Lu1 O9 Ta3 in P2_1/m by r2SCAN+rVV10 -> average volume per atom 12 A^3/atom
WPtAu in I4mm by DFT-HSE06 -> average volume per atom 16 A^3/atom
gadolinium orthoaluminate perovskite(100) surface, 8.0-Å-thick slab by HSE12s -> computed band gap 5.0 eV; vs experimental value: bulk GdAlO3 (Pnma): optical gap 7.08 eV (host exciton energy)
Rb3TlMn2Br8 in P-3m1 by r2SCAN+U+rVV10 -> size of the spin moment per manganese atom with spin-orbit interaction included 4.36 Bohr magnetons
ordered BaAs0.5P0.5 in Cm by r2SCAN+rVV10 (remark: may be too low, without LO-TO splitting) -> maximum phonon frequency 325 cm^-1
cubic Sc4C3(110) deposited on cubic BaF2(110) by r2SCAN+rVV10 -> shortest interfacial contact distance 2.16 Å, potential step due to the interface dipole 1.98 eV
ZnC4N2H4I2 in P21/m by r2SCAN+rVV10 -> bulk modulus K 12 GPa
Ag1 Mg2 Zn3 in Fmmm by DFT-r2SCAN -> number of electrons in occupied 4d states per Ag atom 9.9, E_F-referenced center of mass of the occupied Ag 4d partial DOS -5.50 eV, number of electrons in occupied 3d states per Zn atom 10, E_F-referenced center of mass of the occupied Zn 3d partial DOS -7.73 eV
Sr3Y2Ge3O12 in Ia-3d, at 600 K by DFT-r2SCAN -> wavenumber below which modes carry 50% of the heat in a polycrystal with 100 nm grains 63 cm^-1, wavenumber below which modes carry 90% of the heat in a polycrystal with 100 nm grains 178 cm^-1
Cd1 Cu2 Se4 Si1 in Pmn2_1, antisite Si on the Cu sublattice (Si_Cu) by DFT-HSE06 -> ε(3+/+) − E_v 0.26 eV, E_c − ε(3+/+) 1.31 eV, ε(+/0) − E_v 1.55 eV, donor ionization energy (+/0) 0.02 eV
Ba2 O5 Y2 in C2/m by DFT-r2SCAN -> vibrational free energy at 50 K 47 meV/atom, vibrational free energy at 100 K 44 meV/atom, vibrational free energy at 200 K 31 meV/atom, vibrational free energy at 298 K 9 meV/atom, vibrational free energy at 600 K -100 meV/atom, vibrational free energy at 1000 K -303 meV/atom
WSeTe, Ga substituting for W in a sheet, 25% Ga by HISS (remark: doubtful) -> E_vac − E_F 5.6 eV
Gd1 Mn1 Rb1 Te3 in Cmcm by DFT-r2SCAN -> Θ_CW -100 K
zinc(II) hydroxide in P2_12_12_1 by DFT-r2SCAN -> dimensionless Fröhlich coupling strength for electrons 2.05, polaron binding energy E_pol (electron) 123 meV, conduction-band polaron mass 0.64 m_e, hole polaron coupling constant (Froehlich alpha) 6.19, averaged LO-phonon energy E_LO 58 meV
Ga1 P4 Sr4 in P4_2/nmc by r2SCAN+rVV10 -> magnitude of e²qQ/h at the Ga site 3.81 MHz, highest ν_NQR(Ga) 1.90 MHz, main component V_zz of the EFG tensor at P 5.15 ×10²¹ V/m², asymmetry parameter of the electric field gradient at P 0.26
Al4BSb5 in R3m by DFT-r2SCAN -> minimum optical phonon frequency ω_min at the Γ point (imaginary modes negative) 39.17 cm^-1